Simulation summary

InAlN2 (R3m), +1.6% biaxial strain in the (0001) plane by revPBE+D3(BJ) -> mean electron mass 0.13 electron masses
tetragonal LiPdBe (#129) by r2SCAN -> bulk modulus 53 GPa
SnBiSbTe4, sheet, +2% uniaxial strain in its plane, at right angles to a shortest lattice vector by HSE06@PBE -> computed smallest direct gap 1.067 eV
rock-salt RbH (Fm-3m) by r2SCAN -> mean electron mass 0.50 electron masses
orthorhombic zinc selenate (#63) by r2SCAN -> density 4.75 g/cm³, energy above competing phases -34 meV/atom, cohesive energy 3.59 eV/atom
Ta4AlC3 MAX phase by r2SCAN+rVV10 -> volume 13 Å³ per atom [expt.: volume 12.64 Å³/atom (293 K, diffraction)]
lithium-intercalated graphite (LiC6), (10-10) surface, 3.7 Å slab by PBEsol -> mean distance to the nearest neighbour 1.467 Å, distance between the film's outermost nuclei 2.355 Å, shortest distance between two atoms 1.289 Å
orthorhombic Y2NbO4N (#62) by r2SCAN+rVV10 -> net moment 0.0 μB per atom
UNCl2 (Immm) by the learned potential PET-OMATPES, at its own relaxed structure and not DFT's -> volume in a learned potential, at its own relaxed structure 25.05 Å³ per atom, formation energy in a learned potential, at its own relaxed structures -1.825 eV per atom, energy above rivals in a learned potential, at its own relaxed structures 121 meV per atom
orthorhombic potassium molybdate (#62) by r2SCAN -> net moment 0.0 μB per atom
rhombohedral SrHg2F4 (#166) by r2SCAN -> energy of formation -2.5 eV per atom
cubic ZrNb3C4 (#221) by PET-OMAD-S (machine-learned potential) -> bulk modulus 261 GPa
Fe2BiAsO6 (R3), spins alternating (10-11) planes by PBE+U -> net moment 0.0 μB per atom
trigonal calcium magnesium nitride (#164) by PBEsol (remark: without LO-TO splitting) -> top optical phonon 496 cm⁻¹
orthorhombic Be2Ru(CN)6 (#71) by r2SCAN -> electronic permittivity 2.64
K2NaGaP2 (Ibam) by r2SCAN+rVV10 -> bulk modulus 29 GPa
tetragonal strontium chromite (#123) by r2SCAN+rVV10 -> density 5.67 g/cm³, energy above competing phases -14 meV/atom, cohesive energy 5.60 eV/atom
triclinic (H3O)Na2(HSO4)(SO4)·H2O (#1) by r2SCAN -> density 2.01 g/cm³, energy above competing phases 22 meV/atom, cohesive energy 3.95 eV/atom [expt.: NaHSO4(H2O) (Cc): density 2103 kg/m³ (287 K)]
M'-yttrium tantalate by r2SCAN -> density 7.52 g/cm³, energy above competing phases -65 meV/atom [expt.: YTaO4 (M' monoclinic, P2/c): density 7.55 g/cm³ (lightly doped phosphor)]
orthorhombic titanium dioxide (#65) by r2SCAN, of the electrons alone, at long wavelengths -> refractive index 2.353, birefringence 0.450 [expt.: TiO2 (anatase, I41/amd): refractive index 2.55 (powder); TiO2 (rutile, P42/mnm): size of the birefringence 0.287 (at 589 nm)]
trigonal Ni2Os(CN)6 (#162) by r2SCAN -> volume 13 Å³ per atom
fluorite-type mercuric fluoride by GW (G₀W₀@PBE) -> computed band gap 2.5 eV
rhombohedral Au4Hg3 (#166) by PET-OMAD -> rise of pressure for each kelvin at fixed volume and 300 K by a learned potential 5.98 MPa/K
hexagonal TiCoGa (#189) by PBE -> shear modulus 65.3 GPa, Young's modulus 172 GPa